DFT results

SnIrO4 [Cmmm] was studied in r2SCAN, where its formation energy per atom equals -1.3 eV/atom. Within r2SCAN, W2TiTa3C3 [P3m1] is found to have a formation energy per atom of -0.5 eV/atom. ZnBr2 [I41/acd] was studied in r2SCAN, where its formation energy per atom equals -1.0 eV/atom. Measurements on it find a formation enthalpy of -78.6 kcal/mol (298 K). Within r2SCAN+rVV10, CuIn2Se2S2 [C2] is found to have a formation energy per atom of -0.5 eV/atom. Li2RaMgP2O8 [P-3] was studied in r2SCAN, where its formation energy per atom equals -2.8 eV/atom. Ta2PtCu [Pmm2] was studied in r2SCAN, where its formation energy per atom equals -0.3 eV/atom. ZrTaVSi6 [P2] was studied in PBEsol, where its formation energy per atom equals -0.6 eV/atom. Within r2SCAN+rVV10, ThCs2Br2Cl4 [C2/m] is found to have a formation energy per atom of -2.4 eV/atom. Within r2SCAN+U, PaMnRbO5 [Cc] is found to have a formation energy per atom of -2.6 eV/atom. LaSrAsSe [R3m] was studied in r2SCAN+rVV10, where its formation energy per atom equals -2.0 eV/atom. WReCo2 [Amm2] was studied in r2SCAN, where its formation energy per atom equals 0.3 eV/atom. NbAgRb2O4 [I-4] was studied in r2SCAN, where its formation energy per atom equals -2.0 eV/atom. Within HSEsol, ottemannite Sn2S3 [Pnma] is found to have a formation energy per atom of -0.5 eV/atom. In the lab, Sn2S3 (Pnma) shows a formation enthalpy of -254.5 kJ/mol (powder, 298 K, Knudsen effusion mass loss). Within MS1, Pb4PdPtBa2 [Amm2] (remark: doubtful: it includes the strain energy of another functional's geometry) is found to have a formation energy per atom of -0.6 eV/atom. Within BLYP, Mg3Au4Al [I4/mmm] (remark: doubtful: it includes the strain energy of another functional's geometry) is found to have a formation energy per atom of -0.6 eV/atom. Within r2SCAN, PbZrBa2O6 [I4/m] is found to have a formation energy per atom of -2.8 eV/atom.